Simulation summary

formula  symmetry  case  method  result  observed
zinc-blende silicon carbide  -  -0.5% biaxial strain in the (001) plane  PET-MAD-S 1.6 (machine-learned potential)  volume 10 Å³/atom  unstrained SiC (F-43m): volume = 10.35 Å³/atom (diffraction)
Rb2CuInBr6  R-3  -  r²SCAN+rVV10  formation energy -1.3 eV/atom  -
delta-SnAu  -  +1.6% biaxial strain in the (11-20) plane  PW91  density of states within about 0.2 eV of the Fermi level 0.352 states/eV per atom; mean Fermi velocity 11.26 10⁵ m/s; energy relative to the unstrained cell 2.753 meV/atom; mean in-plane stress, positive in tension 1.204 GPa  -
InAg2Ge  P4/mmm, No. 123  -  LDA  formation energy 0.1 eV/atom  -
rock-salt rubidium fluoride  Fm-3m, No. 225  -  PET-OMAD-S (machine-learned potential)  bulk modulus 29 GPa  bulk modulus = 26.2 GPa (rocksalt, 293 K)
ordered Cs0.5K0.5MgF3  Fm-3m, No. 225  -  a learned potential, Reuss's bound at 300 K, on a structure that the potential relaxed and DFT didn't  Reuss bulk modulus at 300 K by a learned potential 71.2 GPa  -
zinc-blende copper(I) bromide  -  at 1.5 GPa  GW (G0W0@PBE)  theoretical band gap 1.4 eV  CuBr (zincblende, F-43m) at ambient pressure: band gap = 3.1 eV
Li5P  P-3m1  -  r²SCAN  net magnetic moment 0.0 μB/atom  -
ZnCaO2  P3m1, No. 156  -4.5% biaxial strain in the (11-20) plane  PBE  mean electronic relative permittivity 4.178; long-wavelength refractive index (mean over directions) 2.044  -
ZnHg8S3Te6  P31m  -  PET-OMat-S (machine-learned potential)  shear modulus (Hill average) 14.01 GPa; Young's modulus (Hill average) 37.45 GPa; highest zone-centre vibration of the computed cell 223.6 cm⁻¹; energy of mixing from Hg3STe2 and Zn3STe2 in the P3m1 structure 7.336 meV/atom; Poisson's ratio (Hill average) 0.337; longitudinal speed of sound in a polycrystal 2.821 km/s  -
AlB2-type scandium diboride  P6/mmm, No. 191  +1.6% biaxial strain in the (10-10) plane, other dimensions held  PBEsol  lowest optical phonon at the zone centre (negative if imaginary) 403.7 cm⁻¹; electron-phonon coupling constant λ 0.317; electrons' mean free path at 300 K 12.47 nm  -
SnTl4Se3  I4/mcm, No. 140  -  r²SCAN+rVV10  formation energy -0.4 eV/atom  -
SnCsIBr2  P4/mbm, No. 127  -  r²SCAN+rVV10  density 4.47 g/cm³; energy above competing phases 7 meV/atom; cohesive energy 2.99 eV/atom  -
TaHfN2  P63/mmc, No. 194  -  LDA  depth of absorption at 30.4 nm by TDDFT 5.8 nm; depth of absorption at 58.4 nm by TDDFT 6.3 nm; reflectance at 30.4 nm by TDDFT 4.07 %; reflectance at 58.4 nm by TDDFT 17.9 %  -
CuSb5S8  P-1, No. 2  -  a learned potential, harmonic, on a structure that the potential relaxed and DFT didn't  lowest optical phonon at Γ (negative if imaginary) by a learned potential 36 cm⁻¹; highest phonon at Γ without the LO shift by a learned potential 346 cm⁻¹; lowest phonon among the waves that double the cell (negative if imaginary) by a learned potential 19 cm⁻¹; most imaginary phonon (negative, or 0 if there is none) by a learned potential 0 cm⁻¹; top of the phonon spectrum by a learned potential 350 cm⁻¹; mean phonon frequency by a learned potential 173 cm⁻¹  -
2H-zinc sulfide  -  -3% biaxial strain in the (11-20) plane  PBEsol  lattice constant a 3.723 Å; lattice constant c 6.016 Å; density 4.355 g/cm³; mean distance to the nearest neighbour 2.288 Å; shortest distance from Zn to its first shell of neighbours 2.288 Å; longest distance from Zn to its first shell of neighbours 2.304 Å  unstrained ZnS (wurtzite 2H, P63mc): density = 4.09 g/cm³ (X-ray density); unstrained ZnS (wurtzite, P63mc): a = 3.84, c = 6.28 Å
InNaSe2  R-3m, No. 166  -  PBEsol  bulk modulus 42 GPa  -
natisite-type lithium titanium silicate  -  -  PBE  volume 10 Å³/atom  -
AlCuTh  P63mc, No. 186  -  r²SCAN  shear modulus 47 GPa; Young's modulus 119 GPa  -
antiperovskite MgCNi3  -  -1.2% biaxial strain in the (001) plane  PET-OMat-S (machine-learned potential)  volume 11 Å³/atom  -
PtPbI6  C2/c, No. 15  -  r²SCAN+rVV10  density 6.43 g/cm³; energy above competing phases 18 meV/atom; cohesive energy 2.60 eV/atom  -
B2 AlIr  Pm-3m, No. 221  -  PET-OMAD-S (machine-learned potential)  Poisson's ratio (Hill average) 0.285; longitudinal speed of sound in a polycrystal 5.271 km/s; transverse speed of sound in a polycrystal 2.888 km/s; elastic Debye temperature 404.1 K  -
Al4P3N  R3m, No. 160  -  r²SCAN  volume 18 Å³/atom  -
CdEuLaLi  F-43m, No. 216  -  r²SCAN  density 5.60 g/cm³; energy above competing phases 27 meV/atom; cohesive energy 2.36 eV/atom; states at Fermi level 0.88 per eV per atom  -
cuprous oxide  Pn-3m, No. 224  at 8 GPa  LDA  hole mass (harmonic mean over directions) 0.311 m_e  Cu2O (cuprite, Pn-3m) at ambient pressure: hole mass = 0.58 m_e
GaBP2  P-4m2, No. 115  -  PBEsol  theoretical band gap 0.2 eV  -
ZnTl2SiSe4  I-42m, No. 121  -  HSEsol  theoretical band gap 0.8 eV  -
Hf2LiTe3(0001) slab  P63/mmc, No. 194  -  r²SCAN+rVV10  surface energy 0.6 J/m2  -
CdTc2O7S  P3m1  -  r²SCAN  theoretical Kane energy of the transition across the least direct gap 0.04 eV  -
Zr4In2N5(0001) slab  P-3m1, No. 164  -  RPBE  adsorption energy of H by RPBE 0.88 eV  -
lithium sulfate  Fddd, No. 70  -  r²SCAN  net magnetic moment 0.0 μB/atom  -
Li7SbS6  R3, No. 146  -  an independent-particle absorption spectrum (r²SCAN, shifted to HSE06's gap)  electronic permittivity by independent particles 4.59; long-wave birefringence by independent particles 0.073; long-wave refractive index by independent particles 2.14; spread of the onset of absorption between polarisations 0.16 eV; theoretical height of the onset of absorption above the band gap 0.63 eV  -